Simulation summary

Formula  Symmetry  System  Theory  Remark  Result  observed
ordered Sn0.5Si0.5P  No. 122  keeping the ZnSiP2 lattice  r2SCAN+SOC  -  DOS near EF (about ±0.2 eV) 0.546 states/eV per atom  -
InTeCl  C2/m  on the lattice of RhTeCl  LDA  -  DOS near EF (about ±0.2 eV) 0.167 states/eV per atom  -
CaPtGa6  P4/mmm  +1% biaxial strain in the (001) plane, other dimensions held  OFR2  -  DOS near EF (about ±0.2 eV) 0.281 states/eV per atom  -
LuCo2Ge2  No. 139  -  HSE06  -  DOS near EF (about ±0.2 eV) 0.224 states/eV per atom  -
CaIr2Zn4  No. 139  (101) surface, film thickness 12.3 Å  HSEsol  -  DOS near EF (about ±0.2 eV) 0.390 states/eV per atom  -
Ba2IrO4  No. 139  [110] axis strained uniaxially by -0.5%  TM  -  DOS near EF (about ±0.2 eV) 0.538 states/eV per atom; strain energy per atom 0.244 meV atom⁻¹; axial stress under uniaxial loading (tensile positive) -0.839 GPa  -
TaRh2  Cmcm  -1.2% biaxial strain in the (010) plane  r2SCAN+SOC  -  DOS near EF (about ±0.2 eV) 0.627 states/eV per atom; strain energy per atom 5.302 meV atom⁻¹; ⟨σ∥⟩ (tension positive) -4.750 GPa  -
TaMo5  Cmmm  -  TPSS  -  DOS near EF (about ±0.2 eV) 0.514 states/eV per atom  -
BaPt2As  I-42d  -  OFR2  -  DOS near EF (about ±0.2 eV) 0.296 states/eV per atom  -
FeB4 (iron tetraboride)  No. 58  +3% (001) biaxial strain  r2SCAN  -  DOS near EF (about ±0.2 eV) 0.376 states/eV per atom; strain energy per atom 25.93 meV atom⁻¹; ⟨σ∥⟩ (tension positive) 18.83 GPa  -
MgLaAgPb2  No. 119  -  optB88-vdW  -  DOS near EF (about ±0.2 eV) 0.596 states/eV per atom  -
Ba2AuCuAs2  No. 187  at 6 GPa  PBEsol  -  DOS near EF (about ±0.2 eV) 0.112 states/eV per atom  -
Nb4InC2O  No. 187  -  r2SCAN  -  DOS near EF (about ±0.2 eV) 0.370 states/eV per atom  -
Zr2GaB  No. 166  -  MS0  -  DOS near EF (about ±0.2 eV) 0.441 states/eV per atom; mean Fermi velocity ⟨vF⟩ 4.941 10⁵ m/s  -
Ba2RhPdSn4  No. 38  at 3 GPa  BEEF-vdW  -  DOS near EF (about ±0.2 eV) 0.455 states/eV per atom  -
La6AlSb2  No. 189  (10-10) surface, film thickness 14.7 Å  PBEsol  -  DOS near EF (about ±0.2 eV) 1.458 states/eV per atom  -
SiGe2C  No. 156  -  r2SCAN+rVV10  -  DOS near EF (about ±0.2 eV) 0.250 states/eV per atom  -
CrIr4  -  (110) film, about 8 Å thick ({210} on the underlying cubic axes), with Au for the outermost Ir  SCAN+rVV10  -  DOS near EF (about ±0.2 eV) 0.826 states/eV per atom; spin polarization near the Fermi level 25.00 %; maximum spin magnetic moment on a single atom 2.689 Bohr magnetons  -
SrAg5  P6/mmm  +3% biaxial strain in the (11-20) plane  optB88-vdW  -  DOS near EF (about ±0.2 eV) 0.389 states/eV per atom; ⟨σ∥⟩ (tension positive) 2.840 GPa  -
Hg2GeSiAs4  Fmm2  -  PBEsol  doubtful: it relaxed to a cell whose proportions differ from the given one's by over 8%  DOS near EF (about ±0.2 eV) 0.229 states/eV per atom  -
MgHfAg4  No. 65  -  r2SCAN+SOC  -  DOS near EF (about ±0.2 eV) 0.382 states/eV per atom  -
δ-AuSn  P63/mmc  -1% biaxial strain in the (0001) plane  AM05  -  DOS near EF (about ±0.2 eV) 0.331 states/eV per atom; mean Fermi velocity ⟨vF⟩ 11.70 10⁵ m/s; strain energy per atom 2.440 meV atom⁻¹; ⟨σ∥⟩ (tension positive) -1.574 GPa  -
RuMnPt3Ni  No. 99  at 2 GPa  PBEsol  -  DOS near EF (about ±0.2 eV) 1.263 states/eV per atom; spin polarization near the Fermi level 0.61 %; maximum spin magnetic moment on a single atom 3.303 Bohr magnetons  -
BaAuGe  No. 187  -  optB86b-vdW+U  -  DOS near EF (about ±0.2 eV) 0.862 states/eV per atom; mean Fermi velocity ⟨vF⟩ 3.333 10⁵ m/s  -
Cr2GaN  No. 160  -  PBEsol  -  DOS near EF (about ±0.2 eV) 0.950 states/eV per atom; mean Fermi velocity ⟨vF⟩ 2.342 10⁵ m/s; spin polarization near the Fermi level 9.36 %; maximum spin magnetic moment on a single atom 0.302 Bohr magnetons; energy relative to the P63/mmc phase 27.14 meV atom⁻¹  Cr2GaN (P63/mmc): ordered moment 1.56 μB (for Cr, 6 K, neutron powder diffraction)
MgZrZn2  No. 225  -  r2SCAN  -  DOS near EF (about ±0.2 eV) 0.298 states/eV per atom; mean Fermi velocity ⟨vF⟩ 5.880 10⁵ m/s; Drude plasma energy ħω_p averaged over directions 4.252 eV; orientation-averaged ρλ product 19.00 10⁻¹⁶ Ω m²  -
Ni3InSn2  No. 191  +1.5% (0001) biaxial strain  PBEsol  -  DOS near EF (about ±0.2 eV) 0.370 states/eV per atom; strain energy per atom 5.897 meV atom⁻¹; ⟨σ∥⟩ (tension positive) 3.577 GPa  -
Hf5Co4Ge  P4/mmm  -  HISS  -  DOS near EF (about ±0.2 eV) 0.254 states/eV per atom; spin polarization near the Fermi level 24.00 %; maximum spin magnetic moment on a single atom 1.749 Bohr magnetons  -
V3Se2Te4  No. 156  keeping the Mo3Se2Te4 lattice  SCAN  -  DOS near EF (about ±0.2 eV) 0.196 states/eV per atom; spin polarization near the Fermi level 2.36 %; maximum spin magnetic moment on a single atom 1.263 Bohr magnetons  -
VNb2CN2  No. 139  keeping the TiNb2CN2 lattice  GAM  -  DOS near EF (about ±0.2 eV) 0.542 states/eV per atom  -
LiMgAl4  No. 216  -  OFR2  doubtful  DOS near EF (about ±0.2 eV) 0.568 states/eV per atom  -
Au2InBi2  P63/mmc  at 2 GPa  r2SCAN  -  DOS near EF (about ±0.2 eV) 0.334 states/eV per atom  -